Simulation summary

orthorhombic Ti6Mn3TlCd2 (Cmmm, no. 65) | HSE06 hybrid DFT | average volume per atom 15.8 Å3/atom
monoclinic Cu2ZnGeTeS3 (Cm, no. 8) | r2SCAN+rVV10 | average volume per atom 20.2 Å3/atom
cubic SrIn2O4 (Fd-3m, no. 227) | r2SCAN meta-GGA | average volume per atom 15.2 Å3/atom; vs experiment: SrIn2O4 (Pnma): volume = 13.10 Å³/atom (diffraction)
rhombohedral LiSnCl3 (R3c, no. 161) | r2SCAN+rVV10 | average volume per atom 24.3 Å3/atom